Calculated properties

formula & space group & case & lab value & theory & cell volume per atom [Å3/atom] \\
\hline
Hf3Ti2In & Cmmm & at 3 GPa & - & PBEsol & 19.2 \\
Li5O32Sb16Sc2Ta & #21 & - & - & r²SCAN+rVV10 & 15.1 \\
AgPb7Al16Te32 & I422 & - & - & HSEsol & 30.8 \\
Bi3S2Te2 & #12 & - & - & r²SCAN+rVV10 & 32.1 \\
BaCoCr2O8 & #12 & - & - & r²SCAN+U & 15.4 \\
NbRb3Se4 & #217 & - & - & r²SCAN+rVV10 & 34.9 \\
HfSbH & P-6m2 & - & - & r2SCAN & 16.0 \\
C10H10Br4 & #14 & at 2 GPa & C10H10Br4 (P21/c) at ambient pressure: volume 12.87 Å³/atom (298 K, diffraction) & MACE-MPA-0+D3(BJ) (machine-learned potential) & 12.3 \\
Br2FMnTl & #123 & - & - & r²SCAN+U+rVV10 & 24.1 \\
HoLa2Te6Tl3 & #12 & - & - & r²SCAN+rVV10 & 36.1 \\
AgPt4Sr2Zn3 & #115 & - & - & r2SCAN & 19.8 \\
FeLi4O6Rh & #5 & - & - & r²SCAN+U & 8.8 \\
CoLa4Sn & #12 & - & - & r2SCAN & 30.0 \\
ZnBeTe2 & I-42d & - & - & HSEsol & 24.7 \\
ordered Hg0.5Zn0.5S0.5Se0.5 & #160 & +1.5% biaxial strain in the (0001) plane & - & Stillinger-Weber (force field) & 24.2 \\
LiY2I3 & I4/mmm & - & - & r2SCAN & 32.6 \\